Q: What does r²SCAN give for GeRh₆Zn₅ in Cmmm?
A: The elastic stiffness constant C11 is 333 GPa, the elastic stiffness constant C12 is 116 GPa, the elastic stiffness constant C13 is 155 GPa, the elastic stiffness constant C22 is 331 GPa, the elastic stiffness constant C23 is 155 GPa and the elastic stiffness constant C33 is 291 GPa.

Q: What does r²SCAN give for O₅Sb₂ in C2/c?
A: The net magnetization is 0.00 μ_B/atom.

Task: estimate the r²SCAN result for double perovskite La₂LiO₆Ru.
Answer: distance to the convex hull 0.0 meV/atom, atomization energy per atom 5.99 eV/atom and ρ 6.51 g cm⁻³

Task: estimate the r²SCAN result for Rb3NaCa2F9 in P-3m1.
Answer: density of electronic states at ε_F 0.84 per eV per atom

Task: estimate the r²SCAN result for O₄Rb₂Tc in Pnma.
Answer: net magnetization 0.14 μ_B/atom

Task: estimate the r2SCAN+U result for MgO₄Ti₂ in P1.
Answer: E_form -3.11 eV/atom

Q: What does r²SCAN give for C₅Rh₃Sr₄ in C2/m?
A: The volume-normalized absorption cross section of a small nanosphere in water (400–700 nm) is 20 μm²/μm³ and the volume-normalized absorption cross section of a small nanosphere in water (700–1350 nm) is 8.4 μm²/μm³.

Task: estimate the r2SCAN+rVV10 result for amorphous 64.8TiO₂-9.9Al₂O₃-19.8ZrO₂-5.5SiO₂ (mol%) (remark: a learned potential made the glass).
Answer: harmonic vibrational heat capacity per unit mass at 500 K 0.772 J g⁻¹ K⁻¹ and harmonic vibrational heat capacity per unit mass at 600 K 0.804 J g⁻¹ K⁻¹

Task: estimate the PET-MAD-S 1.6 (machine-learned potential) result for BePb₄SSe₄ in I4/m.
Answer: volume per atom 26.3 Å³/atom

Task: estimate the Boltzmann equation in r2SCAN+rVV10, with S's mass set to 79 result for Cd₂MgS₃ in Cmc2₁ (temperature: 300, mass of: S, mass: 79.0).
Answer: relative coherence contribution to the lattice thermal conductivity at 300 K (BTE, r2SCAN, one element's mass changed) 1.91 %, Γ_4ph/Γ_total of heat-carrying phonons at 300 K (r2SCAN, BTE, mass of one element changed) 18.6 %, phonon mean free path at 50% cumulative lattice thermal conductivity at 300 K (BTE, r2SCAN, one element's mass changed) 95.3 nm, κ_L along a at 300 K (BTE, r2SCAN, one element's mass modified) 4.64 W/m-K, κ_L along b at 300 K (r2SCAN, phonon BTE, modified mass for one element) 5.08 W/m-K and c-axis lattice thermal conductivity at 300 K from the Boltzmann transport equation in r2SCAN with the atomic mass of one element altered 5.59 W/m-K

When Bi2S3 (Pnma) is measured, the band gap is 1.3 eV (orthorhombic).
Task: estimate the r2SCAN+rVV10 result for stibnite-type Bi₂S₃.
Answer: calculated band gap E_g 1.60 eV

Q: What does r²SCAN give for Ga₄La₂Pt₃Ti in P4̄m2?
A: The E_form is -0.95 eV/atom.

Q: What does r2SCAN+rVV10 give for GeS in P6₃mc?
A: The lattice strain on going from bulk to free-standing monolayer is -1.3 %, the bulk interlayer spacing is 4.46 Å and the shortest distance between atoms in adjacent layers is 3.71 Å.

Task: estimate the r²SCAN result for AgGePr(202̄3) surface in P6₃mc.
Answer: surface energy γ 1.15 J/m2

Q: What does r²SCAN give for Co₂SbZr in P6₃/mmc?
A: The C33 is 254.6 GPa, the C44 is 82.91 GPa, the VRH Poisson's ratio is 0.294, the speed of sound (longitudinal, polycrystalline) is 5.696 km s⁻¹, the aggregate shear-wave velocity V_S is 3.074 km s⁻¹ and the Debye temperature from elastic wave velocities is 409.9 K.

Task: estimate the r2SCAN+U result for F₆TiV in R3̄ (temp. 600 K).
Answer: κ_ph 3.2 W/m-K, isotopically pure κ_ph 3.2 W/m-K, lattice thermal conductivity of a polycrystal with 100 nm grains 3.0 W/m-K, phonon thermal diffusivity 1.1 mm²/s, constant-volume volumetric heat capacity ρc_v 2.84 MJ/(m³ K) and heat-capacity-weighted anharmonic phonon linewidth as a percentage of frequency 5.2